Q: What does r2SCAN+rVV10 shifted to the HSE06 gap give for CuRb2CsO2 (I4/mmm, #139)?
A: The RI (long-wavelength limit) is 1.83, the electronic part of the relative permittivity (ε_el) is 3.33, the refractive index at 589 nm is 1.89, the long-wavelength birefringence is 0.020, the refractive-index anisotropy at 589 nm is 0.022 and the Abbe number (ν_d) is 17.

Task: estimate the DFT (LDA) result for L12 Cu3Al (Pm-3m, #221) (at 3 GPa).
Answer: DOS near E_F (about ±0.2 eV) 0.287 states/eV per atom and average electron speed at the Fermi level 11.00 10⁵ m/s

Q: What does DFT-PBEsol give for Pt3Co (Pm-3m, #221) (+3% biaxial strain in the (001) plane)?
A: The atomic volume is 14 Å^3/atom.
Measurements on unstrained Pt3Co (Pm-3m) find a volume of 14.06 Å³/atom (diffraction).

Task: estimate the r2SCAN+rVV10 shifted to the HSE06 gap result for Bi2SbS4Cl (C2/m, #12).
Answer: RI (long-wavelength limit) 3.75, electronic part of the relative permittivity (ε_el) 14.1, refractive index at 589 nm 4.02, long-wavelength birefringence 0.279, refractive-index anisotropy at 589 nm 0.703 and direct absorption edge (α = 1 μm⁻¹) 1.15 eV

Task: estimate the DFT-PBEsol result for GaNiPdTi (F-43m, #216).
Answer: atomic volume 14 Å^3/atom

Q: What does optB88-vdW give for Pd2Fe (Pnma, #62)?
A: The DOS near E_F (about ±0.4 eV) is 0.841 states/eV per atom, the spin polarization P close to the Fermi level is -60.80 % and the maximum site-projected spin moment is 3.064 Bohr magnetons.

Task: estimate the r2SCANh result for rock-salt LaP (on the r2SCAN structure).
Answer: computed minimum vertical gap between the valence and conduction bands 0.70 eV

Task: estimate the DFT-HSE06 result for Ba2DyReO6 (Fm-3m) (remark: 4f levels left out).
Answer: computed energy band gap 0.7 eV

Q: What does DFT-r2SCAN give for the (10-11) surface of 4H-Ge (P63/mmc)?
A: The specific surface energy is 1.2 J/m2.
Measurements on Ge (Fd-3m) find a surface energy of 1.06 J/m² ({111} implied).

Q: What does DFT-r2SCAN give for Y3Co4B4N3 (I4/mmm)?
A: The EFG V_zz (Co) is 4.35 ×10²¹ V/m², the Co-site field-gradient asymmetry parameter is 0.10, the Co quadrupolar coupling constant C_Q (absolute value) is 44.2 MHz and the Co NQR frequency ν_NQR (highest line) is 9.47 MHz.

Task: estimate the r2SCAN with HSE06 band edges result for Mg on Y's site in La3YO6 (R-3) (site 3a at 0 0 0).
Answer: no-phonon line energy for electron trapping by the defect in charge state 0 4.32 eV, Franck–Condon shift for electron capture at charge 0 1.22 eV, avg. phonon energy (e⁻ capture at q = 0) 48 meV, S (Huang–Rhys, lower bound) for e⁻ capture at q = 0 25.5, classical NMP barrier (e⁻ capture, initial charge state 0) 1.96 eV and emission maximum assuming radiative electron capture by a center of charge 0 3.09 eV

Q: What does DFT-r2SCAN give for a Ni2SmB2C(1 1 2) slab (I4/mmm, #139) (no spin)?
A: The work function is 3.9 eV.

Q: What does DFT-PBEsol give for a neutral O vacancy in TaAgO3 (R-3c, #167) (O-rich)?
A: The defect formation energy is 4.2 eV.

Task: estimate the r2SCAN+rVV10 result for CsGeSb (P3m1, #156).
Answer: ΔE_hull 75 meV per atom, cohesive energy per atom 2.89 eV/atom, D_calc 5.13 g cm⁻³ and formation enthalpy with spin-orbit coupling -0.341 eV/atom

Q: What does DFT-r2SCAN give for Rb2RuTa3O12 (R-3m)?
A: The ΔH_f is -2.4 eV/atom.

Q: What does DFT-r2SCAN give for Cr3Ti3Si5 (C2/m, #12)?
A: The fractional change in magnetic moment per fractional change in volume is 12.1 and the bulk modulus (K) is 139 GPa.

Q: What does DFT-r2SCAN give for Ga3Au5Y2 (Cmc2_1, #36)?
A: The mean Bader charge on yttrium atoms is 1.79 e, the mean Bader charge on gold atoms is -0.91 e and the mean Bader charge on gallium atoms is 0.32 e.

Task: estimate the r2SCAN+SOC result for electrons in Sr5Bi2OS (P4/mmm) (remark: The undoped crystal's own electrons and holes change the coefficient by 10 μV/K or more up to 10¹⁸ per cm³ at 900 K, and the second set's often at heavier doping and lower temperature too. Those values hang on the gap, and on giving electrons and holes the same relaxation time. r2SCAN usually makes a gap too narrow).
Answer: maximum power factor per unit relaxation time (PF/τ) at room temperature 5.8 ×10¹⁰ W/(m K² s), maximum power factor per unit relaxation time (PF/τ) at 600 K 19 ×10¹⁰ W/(m K² s) and maximum power factor per unit relaxation time (PF/τ) at 900 K 36 ×10¹⁰ W/(m K² s)

Q: What does r2SCAN+U give for RbVO(PO4) (P212121) (at 600 K)?
A: The lattice contribution to the thermal conductivity along b within one grain of size 100 nm is 0.86 W/mK and the phonon thermal conductivity in the c direction inside one 100 nm grain is 0.84 W/mK.

Task: estimate the DFT-r2SCAN result for Sn7TiO16 (Immm, #71).
Answer: average linear thermal expansivity at room temperature 3.9 ppm/°C, average linear CTE (300–1000 K) 5.2 ppm/°C, fully quasi-harmonic thermal expansion coefficient at room temperature 4.0 ppm/°C, mode-averaged Grüneisen parameter ⟨γ⟩ at room temperature 0.91, thermal pressure coefficient γ_V at room temperature 2.3 MPa/K and relative volume increase due to zero-point motion 0.61 % of volume

Q: What does r2SCAN+SOC give for GeAs2Se4 (R-3m, #166)?
A: The SOC-induced valence-band spin splitting is 0.00 meV, the linear spin-splitting coefficient for holes is 0.00 eV Å, the spin splitting of the conduction band is 0.00 meV and the coefficient α of the linear-in-k spin splitting in the conduction band is 0.00 eV Å.

Q: What does DFT-r2SCAN give for Pd3CoY4 (P4/mmm, #123)?
A: The DOS at E_F is 0.56 per eV per atom.

Task: estimate the r2SCAN+rVV10 result for InAuNa2Cl6 (P1, #1).
Answer: ⟨V_Bader⟩(Na) 9.3 Å³, ⟨V_Bader⟩(Au) 28.9 Å³, ⟨V_Bader⟩(In) 13.9 Å³ and ⟨V_Bader⟩(Cl) 31.3 Å³

Task: estimate the DFT-r2SCAN result for CrMgB4 (Pbam, #55).
Answer: ΔE_hull 0.0 meV per atom, cohesive energy per atom 5.28 eV/atom and D_calc 3.67 g cm⁻³